Computed values

| Formula | Space group | System | observed | Functional | Result |
|---|---|---|---|---|---|
| C6H12N2S4 | P-1 | - | - | HSE06+D3 | onset of strong absorption (10 per μm) 2.079 eV; reflectance at 589 nm 20.45 %; refractive index at 589 nm 2.522; extinction coefficient at 589 nm 0.526; refractive index at 193 nm 2.073; extinction coefficient at 193 nm 0.402 |
| K3AlP2 | P-1 | - | - | r2SCAN+rVV10 | energy of formation -0.64 eV/atom |
| ordered Mg0.25Cd0.25Zn0.5Se | I-42m | temperature: 300 | - | hybrid DFT (HSE06) | lattice thermal conductivity in its best direction at 300 K by the Boltzmann equation in HSE06 8.06 W/(m K); mean lattice thermal conductivity with one isotope of each element at 300 K by the Boltzmann equation in HSE06 8.23 W/(m K); share of the heat-carrying phonons' scattering that is by four-phonon collisions at 300 K by the Boltzmann equation in HSE06 14.9 %; free path beyond which half of the heat is carried at 300 K by the Boltzmann equation in HSE06 121.5 nm; lattice thermal conductivity along a at 300 K by the Boltzmann equation in HSE06 8.06 W/(m K); lattice thermal conductivity along b at 300 K by the Boltzmann equation in HSE06 8.06 W/(m K) |
| langasite-type Ca3Ga3TaSi2O14 | - | - | C11 159.8 GPa (4.2 K, ultrasonic pulse-echo), C12 83.15 GPa (4.2 K, ultrasonic pulse-echo), C13 77.6 GPa (296 K, at constant electric field) | HSEsol | isotropic shear modulus 39.0 GPa; isotropic Young's modulus 105 GPa; isotropic Poisson's ratio 0.348; elastic constant C11 162 GPa; elastic constant C12 79.4 GPa; elastic constant C13 82.9 GPa |